First-principles data

hexagonal TaRhCo (No. 194) by PBEsol → min. optical phonon freq. at Γ (imag. as negative) 74.48 1/cm
orthorhombic Fe3Ir (No. 71) by r2SCAN → unscreened intraband plasma energy 5.32 eV, minimum Drude plasma frequency over polarization directions 5.05 eV, lowest plasmon energy 15.40 eV, Q_LSP (−ε′/ε″) at 633 nm 0.06, αs (opaque sample) 39 %, visible light transmission (VLT) through a 10 nm film 22 %
Sr5Bi2Te2S6 (P-3m1), electrons by HSE06+SOC → absolute Seebeck coefficient S(T = 300 K) at doping level N = 1e+18 cm⁻³ -298 μV K⁻¹, absolute Seebeck coefficient S(T = 300 K) at doping level N = 1e+19 cm⁻³ -106 μV K⁻¹, absolute Seebeck coefficient S(T = 300 K) at doping level N = 1e+20 cm⁻³ -35 μV K⁻¹
rhombohedral RbK2Cu3P2 (No. 166) by r2SCAN → hole eff. mass (ab plane) 0.94 mₑ, hole effective mass along [001] 2.7 mₑ
tetragonal SrZn3Ga (No. 107) by r2SCAN → cell volume per atom 20 Å³ per atom
monoclinic SrCrThN4 (No. 11) by r²SCAN shifted to the HSE06 gap → long-wavelength refractive index 2.53, optical permittivity ε_opt 6.40, n at 589 nm 2.71, birefringence in the long-wavelength limit 0.245, refractive-index anisotropy at 589 nm 0.308, Abbe value 9.6
hexagonal Y10In3Bi3 (No. 189) by r2SCAN → 4d-projected local density of states at the Fermi level per eV per yttrium atom 0.56, 5s-projected local density of states at the Fermi level per eV per indium atom 0.005, 5p-projected local density of states at the Fermi level per eV per indium atom 0.15, 6s-projected local density of states at the Fermi level per eV per bismuth atom 0.006, 6p-projected local density of states at the Fermi level per eV per bismuth atom 0.050
monoclinic Ga3AlN2As2 (No. 6) by r2SCAN → density of electronic states g(E) within roughly 0.4 eV on either side of the Fermi level 0.102 states/eV per atom
monoclinic Tl2ZrCl4IBr (No. 8), +4.5% biaxial strain in (001), no Poisson relaxation by vdW-DF3-opt1 → E_strain 13.16 meV/atom, direction-averaged in-plane stress σip (positive for tension) 1.438 GPa
pyromorphite (lead chloride phosphate) by r2SCAN → band gap pressure coefficient -16.7 meV/GPa, calculated slope of Eg versus the natural logarithm of volume 1.00 eV, calculated volume deformation potential of the minimum direct band gap 0.40 eV, B 60.1 GPa
EuSe2 (I4/mcm) by vdW-DF3-opt2 → unit cell dimension a 6.318 Å, unit cell dimension c 7.556 Å; vs lab value: a = 6.396, c = 7.859 Å (tetragonal, single crystal, 273 K, single-crystal X-ray diffraction)
tetragonal Fe4Pt5Zn (No. 123) by r2SCAN → C11 372 GPa, C12 99.7 GPa, C13 171 GPa, C33 300 GPa, C44 100 GPa, C66 52.0 GPa
TaS2BrCl (P-1) by r²SCAN+rVV10 → E_hull 25 meV/atom, cohesive energy Ec 4.54 eV per atom, crystallographic density Dx 5.21 g/cm^3, DFT+SOC formation energy -1.081 eV per atom
C24H16Cl4Hg2N6 (P-1) by r²SCAN+rVV10 shifted to the HSE06 gap → lowest photon energy with direct absorption coefficient α_dir ≥ 1 μm⁻¹ 3.13 eV, calculated onset energy in excess of the band gap Eg 0.02 eV, lowest photon energy with direct absorption coefficient α_dir ≥ 10 μm⁻¹ 3.23 eV, linear absorption coefficient (direct transitions, 589 nm) 0.00 per μm, ideal solar cell efficiency for a 0.5 μm thick absorber with direct absorption only 3.2 %
orthorhombic AgHgS (No. 46) by HSE06+D3(BJ) → absorption edge at α = 10 μm⁻¹ 2.244 eV, R(589 nm) 33.16 %, n at 589 nm 3.705, extinction coefficient at 589 nm 0.188, n at 193 nm 1.708, extinction coefficient at 193 nm 1.720
monoclinic AuGeAs (No. 5), Te substituting for As (Te_As) by DD-RSH-CAM → (+/0) donor level above the valence band 0.26 eV, (+/0) donor level below the conduction band 0.00 eV
orthorhombic anhydrous magnesium sulfate (No. 31) by r2SCAN → electron effective mass me* along the c direction 0.49 mₑ, electron effective mass along b 0.50 mₑ, electron effective mass along the a axis 0.51 mₑ
Ba2Sr2MnFeTa2O12 (C2/m) by HSE06 → calculated E_gap 3.0 eV
orthorhombic CuAuGeSe3 (No. 45) by r²SCAN+rVV10 → cell volume per atom 24 Å³ per atom
orthorhombic barium zinc oxide (No. 63), 600 K by r2SCAN → third- to second-order force ratio F3/F2 in percent at classical thermal displacements 30, four-phonon percentage of the total scattering rate of heat-carrying phonons 19, percentage of κ_lat carried by phonon coherences 13
hexagonal CsCoMn2O6 (No. 193) by r²SCAN+U → G 33 GPa, Young's modulus of elasticity 85 GPa
monoclinic Sr2SnSbP (No. 11) by r²SCAN+rVV10 → hole effective mass along b 1.2 mₑ, hole effective mass at 19° from the normal to the ab plane 1.3 mₑ, hole effective mass at 19° from the a axis 3.4 mₑ
Sc3Rh3Ge2Si (P-62m) by r2SCAN → crystallographic density Dx 7.082 g/cm^3, mean NN distance 2.587 Å, unit cell dimension a 6.683 Å, unit cell dimension c 3.740 Å, mean bond length between the Rh site and its 12 nearest neighbours 2.817 Å
Ca3PdP2 (Pnma) by r2SCAN → crystallographic density Dx 3.53 g/cm^3, energy relative to competing phases 11 meV/atom, cohesive energy Ec 4.06 eV per atom
tetragonal K2HgTiS4 (No. 82) by r²SCAN+rVV10 → cell volume per atom 27 Å³ per atom
Cr0.5V0.5B (Cmcm), random alloy by r2SCAN → formation energy -0.7 eV per atom
L21 CrFe2Ga by PBEsol → min. optical phonon freq. at Γ (imag. as negative) 211.3 1/cm
orthorhombic Fe2Rh3Pd3 (No. 47) by r²SCAN+SOC → spin part of the magnetisation 1.01 T
cubic Ba12SrAu6 (No. 204) by r2SCAN → shortest Au–Au distance 2.96 Å, shortest Ba–Au distance 3.24 Å, shortest Ba–Sr distance 4.46 Å
monoclinic Mg6InGa5 (010) (No. 12), 12.9 Å slab by PBEsol → surface energy γ 0.8 J m⁻²
C14H12N2O4Pb (P-1) by r²SCAN+rVV10 shifted to the HSE06 gap → long-wavelength refractive index 1.87, optical permittivity ε_opt 3.50, n at 589 nm 1.94, birefringence in the long-wavelength limit 0.394, refractive-index anisotropy at 589 nm 0.449, Abbe value 17
4H-carborundum, Mg substituting for Si complexed with a C interstitial (Mg_Si–C_i) by r2SCAN (remark: Mg_Si–C_i(+2) can rearrange into a lower defect; Mg_Si–C_i can rearrange into a lower defect) → (2+/+) double donor level above the valence band 0.56 eV